Calculated properties

[r²SCAN] orthorhombic CaNiCu intermetallic (space group Imma): Drude plasma frequency in the a direction = 3.8 eV, b-axis plasma energy = 3.3 eV, ħω_p,c = 3.7 eV
[r²SCAN] tetragonal Li2AgF6 (lithium silver fluoride) (space group P4_2/mnm): dNN(Li–F) = 1.90 Å, dNN(Ag–F) = 1.93 Å
[r2SCAN+U shifted to the HSE06 gap] triclinic LiIn2TiCl6 (lithium indium titanium chloride) (space group P-1): calculated E_onset − Eg = 0.82 eV, direct absorption edge (α = 10 μm⁻¹) = 4.69 eV, α_direct at λ = 589 nm = 0.00 per μm, limiting efficiency of a 0.5-micrometre-thick solar cell based on the direct absorption spectrum = 2.7 %
[GGA-PBEsol] L21 TiNi2Ga: DOS near EF (about ±0.2 eV) = 0.831 states/eV per atom, Fermi-surface average of vF = 2.755 10⁵ m/s, directionally averaged bare plasma frequency = 3.883 eV, direction-averaged resistivity scaling figure of merit (ρ0λ) = 9.709 10⁻¹⁶ Ω m²
[r²SCAN] tetragonal VW2Cr intermetallic (space group P4/mmm): C11 = 433 GPa, C12 = 240 GPa, C13 = 170 GPa, C33 = 501 GPa, C44 = 99.4 GPa, C66 = 158 GPa
[HSE] orthorhombic Sr3As2 (strontium arsenide) (space group Immm): calculated band gap = 0.61 eV
[MS2] hexagonal TiMoAlN (titanium molybdenum aluminum nitride) (space group P-6m2): ΔEf = -0.74 eV atom⁻¹
[r²SCAN] monoclinic Ag2Mg3F8 (silver magnesium fluoride) (space group C2/m): high-frequency dielectric constant ε∞ = 2.20, ionic dielectric constant ε_ion = 3.25, refr. index = 1.48, optical birefringence = 0.017, sub-bandgap reflectance = 0.038, electronic polarizability αe = 11.9 Å³ per formula unit
[r²SCAN] trigonal NaTa2CN2(01-12) surface (space group P-3m1): work function Φ = 3.10 eV
[r2SCAN+rVV10] UAsTe (space group P4/nmm): μ0M = 0.38 T, DOS spin polarization at EF = 81 % [experimental value: UAsTe (I4/mmm): saturation moment per atom = 0.43 μB (magnetization)]
[r2SCAN+rVV10 shifted to the HSE06 gap] trigonal TlSrSmBr6 (thallium strontium samarium bromide) (space group P-31c): n⊥c (λ = 589 nm) = 1.91, index of refraction for c-polarized light (589 nm) = 1.88
[r²SCAN] cubic NiCr2Se4 (nickel chromium selenide) (space group Fd-3m): calculated band gap = 0.00 eV